compound & symmetry & system & method & remark & result & experimental value \\
\hline
1212-type TlBa$_2$YCu$_2$O$_7$ & - & - & r2SCAN+U & - & Y 4d electron count per atom (filled states) 1.2; mean energy of the filled yttrium 4d states measured from the valence band edge -3.29 eV; Cu 3d electron count per atom (filled states) 9.2; mean energy of the filled copper 3d states measured from the valence band edge -3.84 eV; O 2p electron count per atom (filled states) 5.1; mean energy of the filled oxygen 2p states measured from the valence band edge -2.17 eV & - \\
Ru$_3$Mo$_3$Al$_2$ & R32, no. 155 & - & SCAN & - & near-Fermi-level density of states (DOS, window half-width ≈ 0.2 eV) 0.691 states/eV per atom & - \\
Bi$_2$MgHfO$_6$ & R3, no. 146 & at 300 kelvin & r²SCAN & - & lattice heat conductivity 2.5 W m⁻¹ K⁻¹; monoisotopic lattice thermal conductivity 2.5 W m⁻¹ K⁻¹; lattice thermal conductivity at a grain size of 100 nm 1.8 W m⁻¹ K⁻¹; lattice component of thermal diffusivity 1.0 mm²/s; isochoric volumetric heat capacity 2.50 MJ/(m³ K); heat-capacity-weighted mean anharmonic linewidth relative to frequency (%) 5.0 & - \\
Ag2HgI4 & I-42m & (101) surface, 17.0 Å film & HSE & - & calculated energy band gap 2.56 eV & Ag2HgI4 (I-4): band gap 2.45 eV (nanostructure, diffuse reflectance) \\
ScF3 & Pm-3m & O on F's site & r2SCAN with HSE06 band edges & - & ZPL energy for electron capture by the 0 charge state 4.65 eV; d$_{FC}$ (electron capture, initial charge state 0) 2.07 eV; average phonon energy for electron capture in charge state 0 54 meV; lower bound on the HR factor for electron capture at charge 0 38.5; classical electron capture barrier for charge state 0 0.80 eV; E$_{em}$ (radiative e⁻ capture, initial charge 0) 2.57 eV & - \\
CaBi$_2$O$_4$ & Pnma, no. 62 & - & r²SCAN & - & Bi 6s electron count per atom (filled states) 1.7; mean energy of the filled bismuth 6s states measured from the valence band edge -8.68 eV; Bi 6p electron count per atom (filled states) 1.4; mean energy of the filled bismuth 6p states measured from the valence band edge -4.10 eV; O 2p electron count per atom (filled states) 5.1; mean energy of the filled oxygen 2p states measured from the valence band edge -2.73 eV & - \\
6H-zinc sulfide & - & sulfur antisite on the zinc site, 2a site at (0, 0, 0) & r2SCAN with HSE06 band edges & - & zero-phonon energy for hole capture at a centre of charge -1 1.96 eV; relaxation energy for hole capture in charge state -1 1.00 eV; average phonon energy ⟨ħω⟩ for hole trapping at a defect of charge -1 20 meV; lower limit on the Huang–Rhys factor for hole capture by a center of charge -1 50.3; classical barrier height E$_b$ for nonradiative h⁺ capture at q = -1 0.23 eV; emission maximum assuming radiative hole capture by a center of charge -1 0.96 eV & - \\
Ga3AsTe2Se & Cm & - & r2SCAN+rVV10 & - & C$_{46}$ 5.6 GPa & - \\
CBTS & P3$_1$21, no. 152 & holmium substituting for copper, optimal growth conditions for forming the defect & r2SCAN with HSE06 band edges & further charges may be stable & ΔH$_f$ (E$_F$ = E$_{VBM}$ + E$_g$/2) 2.88 eV & - \\
indium sulfide & R$\bar{3}$, no. 148 & - & r2SCAN + SOC & - & valence-band spin splitting 0.00 meV; valence-band linear Rashba/Dresselhaus spin-splitting coefficient 0.00 eV Å; magnitude of the conduction-band spin splitting 0.00 meV; coefficient α of the linear-in-k spin splitting in the conduction band 0.00 eV Å & - \\
ScSi$_4$B$_{18}$C & C2/m, no. 12 & at 600 kelvin & r²SCAN & - & phonon frequency below which 50% of the heat is carried 130 cm-1; phonon frequency below which 90% of the heat is carried 415 cm-1 & - \\
Ta$_5$Ni$_4$As$_4$ & I4/m, no. 87 & - & r²SCAN & - & first-neighbor distance r(Ni–As) 2.28 Å; first-neighbor distance r(Ta–As) 2.63 Å & - \\
K3Y2RhO6 & C2/m & - & r2SCAN shifted to the HSE06 gap & - & direct absorption onset at α = 1 μm⁻¹ 3.85 eV; calculated energy difference ΔE (absorption onset minus band gap) 0.09 eV; direct absorption onset at α = 10 μm⁻¹ 3.93 eV; direct optical absorption coefficient α at λ = 589 nm 0.00 per μm; ideal solar conversion efficiency of a 0.5 micron thick PV cell without phonon-assisted absorption 0.2 % & - \\
Cs$_2$Ni(NO$_3$)$_4$(001) & P$\bar{1}$, no. 2 & O-terminated, with O and CsN beneath & r2SCAN+U & - & calculated E$_g$,surf 3.53 eV & - \\
Sn$_5$Ge$_3$O$_8$ & P4mm, no. 99 & +0.75% biaxial strain parallel to (001) & DFT-LDA & doubtful: the gap is so narrow that the bands may be inverted & average electron effective mass 0.25 m_e & - \\
Mn2Pd3Ni & C2/m & -0.8% uniaxial strain along [010] & optPBE-vdW & - & net magnetization 1.53 Bohr magnetons per atom & - \\
Th2C3 & I-43d & - & r²SCAN & - & interband imaginary permittivity ε″ at 3 eV 8.6; interband imaginary permittivity ε″ at 5 eV 8.9 & - \\
Cs$_4$RhO$_4$ & I4/m, no. 87 & - & HSE & not the ground state & calculated energy band gap 2.37 eV & - \\
PbMgSeTe & R3m, no. 160 & - & DFT-LDA & without LO-TO splitting & highest-frequency Γ mode without LO–TO splitting 205 cm-1 & - \\
Pu$_2$BrCl$_4$ & R$\bar{3}$m, no. 166 & - & r2SCAN+U & - & calculated energy band gap 0.00 eV & - \\
Ba$_3$FeNb$_2$O$_9$ & C2/m, no. 12 & - & r2SCAN+U & without LO-TO splitting & highest-frequency Γ mode without LO–TO splitting 784 cm-1 & - \\
TiSi$_2$ (001) (Fddd)/cubic HfO$_2$ (111) interface & - & - & r2SCAN+rVV10 & this method failed a lab check: work of separation & W$_{sep}$ 1.29 J m⁻² & - \\
Fe$_6$O$_5$F$_7$ & C2, no. 5 & - & r2SCAN+U & - & net magnetization 0.058 T & - \\
NpIn$_3$ & Pm$\bar{3}$m, no. 221 & - & r²SCAN & - & volume-normalized absorption cross section of a small nanosphere in water (400–700 nm) 15 μm²/μm³; volume-normalized absorption cross section of a small nanosphere in water (700–1350 nm) 3.7 μm²/μm³ & - \\
Mn$_2$RhGe & P4/mmm, no. 123 & - & HSE03 & - & lowest Γ-point phonon frequency excluding acoustic modes (imaginary reported as negative) 120.2 cm-1 & - \\
Pt$_4$CuIn$_3$ & Pbam, no. 55 & treated as non-magnetic & r2SCAN+rVV10 & - & mass per unit volume 14.89 g cm⁻³; atomisation energy per atom 4.99 eV/atom; total density of states (TDOS) at E$_F$ 0.369 per eV per atom & - \\
HfTaMn$_2$(110) & P4/mmm, no. 123 & 4.3 Å slab & GGA-PBEsol & - & near-Fermi-level density of states (DOS, window half-width ≈ 0.2 eV) 1.316 states/eV per atom; electron spin polarization in an energy window around E$_F$ -41.63 %; maximum atom-resolved spin moment 1.649 μB & - \\
BaMgHgBi$_2$ & P3m1, no. 156 & - & r2SCAN+rVV10 & - & mean atomic volume 33.9 A^3/atom & - \\
YHf$_3$N$_5$ & Cmcm, no. 63 & temperature: 300 & Boltzmann equation in the hybrid HSE06 & - & directionally averaged HSE06 κ$_L$ at 300 K 14.35 W m⁻¹ K⁻¹; lattice thermal conductivity along the least conductive direction at 300 K (BTE, HSE06) 7.83 W m⁻¹ K⁻¹; max-to-min anisotropy ratio of the phonon thermal conductivity at 300 K from HSE06 BTE calculations 2.84; mean relative phonon linewidth at 300 K (HSE06) 1.3 %; off-diagonal share of the lattice thermal conductivity at 300 K in an HSE06 BTE calculation 2.73 % & - \\
Ca$_4$CuZn & P4/mmm, no. 123 & - & DFT-LDA & - & mean atomic volume 26.6 A^3/atom & - \\
Ti$_4$NbCo$_5$ & P4/mmm, no. 123 & - & r²SCAN & - & net magnetization 0.45 Bohr magnetons per atom & - \\
Rb$_2$NaLiBr$_4$ & P4mm, no. 99 & - & BEEF-vdW & - & mean atomic volume 35.7 A^3/atom & - \\